The first ionization energy is 4.96 eV for Lr and 6.11 eV for calcium.